We ran r2SCAN on Co5FePt12 (#65) and found that its computed band gap is 0.00 eV.
When 2H-CSi is calculated with HSEsol, the computed band gap is 3.06 eV. In the lab, it shows a band gap of 3.2 eV (2H).
We ran HSE06 on K3P2PuS8 (#14) and found that its computed band gap is 2.79 eV.
When PbSSe (#18) (2 + 2 superlattice) is calculated with r²SCANh, the computed band gap is 1.11 eV.
When ClGe (#166) is calculated with HSE06, the computed band gap is 1.09 eV.
When X1-Gd2O5Si is calculated with HSE06, the computed band gap is 6.50 eV. In experiments on it, the band gap is 5.95 eV.
We ran r²SCAN+rVV10 on CaCuF2O2Sr (#63) (on the lattice of SrPbCuO2F2) and found that its computed band gap is 0.00 eV.
When Ag4RhF7 (F-43m) is calculated with HSE06, the computed band gap is 2.30 eV.
We ran HSE06 on a BiIn2Te(010) slab (#63) (8.9 Å film) and found that its computed band gap is 0.00 eV.
We ran HSE06 on SeTeW (#156) and found that its computed band gap is 0.00 eV.
We ran HSE06 on BaO3 (#41) and found that its computed band gap is 4.60 eV.
When BrH phase III (at 1 GPa) is calculated with evGW0@r²SCAN, the computed band gap is 8.05 eV.
We ran r²SCAN+rVV10 on Al5CuS8 (#212) (no spin) and found that its computed band gap is 0.82 eV.
We ran HSE06 on BiLiNa2 (#194) and found that its computed band gap is 0.53 eV.
We ran r2SCAN on Ni14SbTi (#123) and found that its computed band gap is 0.00 eV.
When Ba2Fe2O5 (#15) is calculated with r²SCAN+U, the computed band gap is 3.25 eV.